Simulation summary

Within DFT (r2SCAN), γ-Si3N4 (Fd-3m) is found to have a depth of absorption at 30.4 nm by TDDFT of 29.7 nm, a depth of absorption at 58.4 nm by TDDFT of 4.9 nm, a reflectance at 30.4 nm by TDDFT of 1.57 % and a reflectance at 58.4 nm by TDDFT of 41.8 %. Within r²SCAN+D4, Cl2 N2 S3 (P2_1, monoclinic) is found to have a density of 2.17 g/cm³ and an energy above competing phases of 340 meV/atom. Within r²SCAN+rVV10, Br2 Mo1 N1 (Ama2, orthorhombic) is found to have a density of 4.78 g/cm³, an energy above competing phases of 166 meV/atom and a cohesive energy of 3.91 eV/atom. α-GeTe (R3m) (+2% biaxial strain in the (0001) plane) was studied in DFT (PBEsol), where its hole mass (harmonic mean over directions) equals 0.073 m_e, its shear modulus (Hill average) equals 22.91 GPa, its Young's modulus (Hill average) equals 57.73 GPa, its elastic constant C11 equals 95.88 GPa and its elastic constant C12 equals 14.73 GPa. Experimentally, GeTe (R3m) has a hole mass of 0.3 m_e (2e+20 carriers per cm³, density-of-states). Experimentally, unstrained GeTe (R3m) has a shear modulus of 20 GPa (resonant ultrasound spectroscopy at room temperature) and a Young's modulus of 50.9 GPa (resonant ultrasound spectroscopy at room temperature). Within PBEsol+D3, Al3 As2 P1 (I-4m2, tetragonal) is found to have a hole mass (harmonic mean over directions) of 0.265 m_e. Br5 F2 Fe3 (P2/m, monoclinic) was studied in r²SCAN+U+rVV10, where its density equals 4.21 g/cm³ and its energy above competing phases equals 36 meV/atom. TaVNi2B6 (Amm2) was studied in DFT (r2SCAN), where its density equals 7.82 g/cm³, its cohesive energy equals 6.25 eV/atom and its states at Fermi level equals 0.26 per eV per atom. Within r²SCAN+U+rVV10, Mn2 O4 Pb1 (P-1, triclinic) is found to have a magnetic moment of 0.00 μB/atom. Al2 Cu1 K1 Se4 (Ama2, orthorhombic) was studied in r²SCAN+rVV10, where its volume equals 25.7 Å³/atom. Cl4 Cr1 H2 Mo1 (P4/m, tetragonal) was studied in r²SCAN+U, where its largest atomic moment equals 2.31 μB, its magnetisation equals 0.00 T and its lead of parallel spins over the best other order equals -48 meV per magnetic atom. Li8As2Te (Immm) was studied in r²SCAN, averaged at 300 K, where its mean hole mass equals 0.59 mₑ. Au3 Hg1 Lu2 (P4mm, tetragonal) was studied in DFT (r2SCAN), where its volume equals 20.4 Å³/atom. Ag1 Cs2 Cu1 F5 (I4mm, tetragonal) was studied in DFT (r2SCAN), where its formation energy equals -2.20 eV/atom. An ultrathin sheet of Nb1 Te4 W1 (Pmn2_1, orthorhombic) (2-layer) was studied in DFT-LDA, where its cleavage energy equals 0.43 J/m2. Nb2 S4 Zn1 (F-43m, cubic) was studied in DFT (r2SCAN), where its density equals 4.72 g/cm³, its energy above competing phases equals 130 meV/atom, its cohesive energy equals 4.85 eV/atom and its states at Fermi level equals 0.30 per eV per atom. Within PBEsol+DMFT at 600 K, paramagnetic, Fe1 Rb2 Te2 (Ibam, orthorhombic) (double counting: following, kelvin: 600) is found to have a paramagnet's gap by DMFT of 1.2 eV, a paramagnet's largest lasting local moment along one axis by DMFT of 3.8 μB and a largest instantaneous local moment along one axis by DMFT of 3.83 μB. F5 Te1 Tl1 (Pbcm, orthorhombic) was studied in DFT (r2SCAN), where its hole self-trapping energy equals 1.33 eV and its depth of the self-trapped hole's level equals 2.90 eV. Ir1 Nb1 Ta2 (Fm-3m, cubic) was studied in DFT (PBEsol), where its density of states within about 0.4 eV of the Fermi level equals 0.536 states/eV per atom. Within DFT (PBEsol), rocksalt KCl (at 4 gigapascals) (remark: without LO-TO splitting) is found to have a highest zone-center phonon of 193 cm-1. In the lab, KCl (Fm-3m) at ambient pressure shows a highest zone-centre phonon of 145.4 cm⁻¹. Within r²SCAN+rVV10, Al1 Cd2 Cl5 (I222, orthorhombic) is found to have a magnetic moment of 0.00 μB/atom. Within DFT (PBEsol), breithauptite (NiSb) (P6_3/mmc, hexagonal) is found to have a resistivity at 300 K of 8.8 μΩ cm. Within DFT (PBEsol), Li (Fm-3m, cubic) is found to have a lattice constant a of 4.326 Å, a density of 0.570 g/cm³, a mean distance to the nearest neighbour of 3.059 Å, a shortest distance from Li to its first shell of neighbours of 3.059 Å and a longest distance from Li to its first shell of neighbours of 3.059 Å. Experiment gives it a = 4.41 Å (polycrystal, 77 K, X-ray diffraction) and a density of 0.5445 g/cm³ (ccp, 78 K). Within DFT (r2SCAN), Ag1 As1 O3 (R-3, rhombohedral) is found to have a Debye mean of the sound speeds of 2.21 km/s, a highest sound speed in any direction of 6.34 km/s, a lowest sound speed in any direction of 1.07 km/s, an acoustic impedance of a polycrystal of 33.1 MRayl and a least lattice thermal conductivity at 300 K by Cahill's model of 0.91 W/(m K). Within r²SCAN+U, F6 Fe1 Li2 Na1 (R3, rhombohedral) is found to have a density of 3.16 g/cm³. InB3N4 (P-43m) was studied in DFT (r2SCAN), where its electron effective mass equals 0.84 m_e. Within r²SCAN+rVV10, Cs2ScInF6 (Fm-3m) is found to have a magnetic moment of 0.00 μB/atom. Within PBE+D3(BJ), an ultrathin sheet of Nb1 S2 Se2 Ta1 (C2/m, monoclinic) (1-layer) is found to have a cleavage energy of 0.52 J/m2. a crystal of Cu2O grown at anion share 0.7 and a temperature of 1100 °C, with lithium doping of 10^16 per cm³ was studied in VASP (PBEsol), where its acceptor level equals 0.145 eV. Within DFT (r2SCAN), HgTaS2 (Pbcm) (wavelength: 835, thickness: 10) is found to have a contrast of the reflectance between polarisations at 835 nm of 65 points. Within r²SCAN+rVV10, Pb2 Sb1 Te2 (R-3m, rhombohedral) (non-spin-polarized) is found to have a calculated least direct gap of 0.20 eV. Within r²SCAN+rVV10, harmonic, orthorhombic ZnGeN2 (element: Ge) is found to have a root-mean-square displacement of Ge along one axis at 298 K by r2SCAN with dispersion forces of 0.054 Å. Within DFT (r2SCAN), Ac1 H3 (P6_3/m, hexagonal) is found to have a magnetic moment of 0.00 μB/atom.